Simulation summary

r²SCAN run on intermetallic Pd4PtBi2 (C2/m) finished: nearest neighbours (Pd–Bi) = 2.82 Å, nearest neighbours (Pd–Pd) = 2.85 Å, nearest neighbours (Pt–Bi) = 2.87 Å
DD-r2SCANH run on SrNiTeO6 (P312), neutral Ar interstitial defect (Ar_{i}), supercell of 27 atoms finished: computed widest gap near the Fermi level = 3.203 eV, computed gap between filled and empty levels = 3.203 eV
PBEsol+DMFT run on ReNbS4 (R3m) finished: largest lasting moment of a d shell in the paramagnet = 0.183 μB, largest instantaneous moment of a d shell = 1.693 μB, mass enhancement of the quasiparticles = 1.059
r²SCAN run on La2CoGaSn (P4/mmm) finished: states at the Fermi level per eV per atom of its element (La 5d) = 0.48, states at the Fermi level per eV per atom of its element (La 4f) = 0.068, states at the Fermi level per eV per atom of its element (Co 3d) = 0.19, states at the Fermi level per eV per atom of its element (Ga 4s) = 0.039, states at the Fermi level per eV per atom of its element (Ga 4p) = 0.28, states at the Fermi level per eV per atom of its element (Sn 5s) = 0.020
r²SCAN run on Ba4MgPu3O12 (barium magnesium plutonium oxide) (C2/m) finished: energy above hull = 19 meV/atom, cohesive energy = 5.85 eV/atom, density = 7.82 g/cm³, formation energy with spin-orbit coupling = -3.215 eV/atom
HSE run on tetragonal scheelite bismuth vanadium tetraoxide (I41/a) finished: computed widest gap near the Fermi level = 3.300 eV, computed gap between filled and empty levels = 3.300 eV
r2SCAN shifted to the HSE06 gap run on Rb2SrCr2O8 (R-3m) finished: refractive index at long wavelengths = 1.92, electronic permittivity = 3.70, refractive index at 589 nm = 1.98, birefringence at long wavelengths = 0.003, birefringence at 589 nm = 0.006, Abbe number = 21
r2SCAN+rVV10 run on La3AlTiSe7 (lanthanum aluminum titanium selenide) (P63) finished: energy of formation = -1.93 eV/atom
r²SCAN run on InGeTaS5 (P-1) finished: computed gap slope with log volume = 2.91 eV, computed least direct gap slope with log volume = 2.80 eV
HSE run on C16H26O2S2 (P-1) finished: computed least direct gap = 4.66 eV, computed band gap with spin-orbit coupling = 4.64 eV
the study of adsorption in HSE06 (starting from r2SCAN's structures) run on (001)-oriented praseodymium orthoarsenate surface (I41/a) finished: adsorption energy of H2O by HSE06 = -0.95 eV
r2SCAN+rVV10 run on NaSe2 (I-42d) finished: volume = 25.8 Å³/atom; vs experimental value: volume 26.44 Å³/atom (diffraction)